Calculated properties

At the r²SCAN with spin–orbit coupling level, triclinic C$_{16}$H$_{14}$ClNO$_{4}$ in P-1 shows a valence spin splitting of 0.00 meV, a valence spin splitting coefficient α of 0.00 eV Å, a conduction spin splitting of 0.00 meV and a conduction spin splitting coefficient α of 0.00 eV Å. According to r²SCAN, 1212-type Cu$_{2}$PrBa$_{2}$TlO$_{7}$ (remark: 4f levels left out) has a calculated least direct gap of 0.67 eV and a calculated band gap with spin-orbit coupling of 0.34 eV. According to r²SCAN+rVV10, hexagonal K$_{2}$S$_{2}$ (potassium disulfide) in P-62m (calculated at 300 K) has a lattice thermal conductivity of 1.8 W/(m K), an isotopically pure lattice thermal conductivity of 1.8 W/(m K), a lattice thermal conductivity in 100 nm grains of 1.5 W/(m K), a lattice thermal diffusivity of 1.4 mm²/s, an isochoric heat capacity of 1.31 MJ/(m³ K) and a heat capacity weighted anharmonic linewidth percent of frequency of 3.6. At the r²SCAN+rVV10 level, LaLuV2O8 in I-4m2 (-2.4% biaxial strain in the (100) plane) shows an electron effective mass of 1.18 electron masses. At the GGA-PBEsol level, Cs2SrH4 in I4/mmm shows a bulk modulus of 16 GPa. According to HSE, UY3Li4Te8 in R-3m, No. 166 has a calculated band gap of 1.1 eV. According to r²SCAN+U, CoTiWO6 in P-31c has a mean Bader basin volume (Co) of 9.6 Å³, a mean Bader basin volume (Ti) of 6.8 Å³, a mean Bader basin volume (W) of 8.5 Å³ and a mean Bader basin volume (O) of 12.3 Å³. According to r²SCAN and r²SCAN+rVV10, rhombohedral In$_{4}$CdP$_{4}$S in R3m (remark: signs depend on the cell's orientation) has an ions' part of the Pockels coefficient (r33) of 0.87 pm/V, an ions' part of the Pockels coefficient (r22) of -0.52 pm/V, an ions' part of the Pockels coefficient (r51) of -0.18 pm/V and an ions' part of the Pockels coefficient (r13) of -0.18 pm/V. At the r²SCAN+rVV10 level, Ti4MnBi2 in I4/mcm shows a density of 7.99 g/cm³, an energy above competing phases of -79 meV/atom, a cohesive energy of 4.34 eV/atom and a states at Fermi level of 0.40 per eV per atom. At the r²SCAN with HSE06 band edges level, $\mathrm{N_{O}}$ in α-magnesium orthosilicate (4c (0.41, 0.25, 0.27)) shows a zero phonon line (electron capture at charge 0) of 3.83 eV, a relaxation energy (electron capture at charge 0) of 1.26 eV, a mean phonon energy (electron capture at charge 0) of 81 meV, a lower bound on the Huang Rhys factor (electron capture at charge 0) of 15.6 and an emission peak if radiative (electron capture at charge 0) of 2.57 eV. At the r²SCAN level, a neutral O interstitial in NaIn3 in Pm-3m (32-atom cell, In-rich) shows a formation energy of -2.2 eV. At the r²SCAN+rVV10 level, tetragonal LaAgSb$_{2}$ (lanthanum silver antimonide) in P4/nmm shows a calculated band gap of 0.0 eV. As measured, it has a band gap of 0 eV (a metal, no gap). According to r²SCAN, monoclinic Li$_{2}$HfWN$_{4}$ (lithium hafnium tungsten nitride) in Pc has a bulk modulus of 102 GPa. According to r²SCAN, trigonal PtLaSbO$_{6}$ in P312 ((10-10) in-plane biaxial strain of -2.4%) has an energy relative to the unstrained cell of 10.39 meV/atom and a mean in-plane stress, positive in tension of -4.729 GPa. According to r²SCAN+rVV10, ScS(100) [Fm-3m] on ZrGeTe$_{4}$(010) [Cmc2$_{1}$] (remark: this method failed a lab check: work of separation) has a work of separation of 0.587 J/m². According to r²SCAN, orthorhombic Sr$_{2}$TiO$_{4}$ (strontium orthotitanate) in Pbam (keeping the Sr$_{2}$HfO$_{4}$ lattice) has a calculated smallest direct gap of 2.979 eV.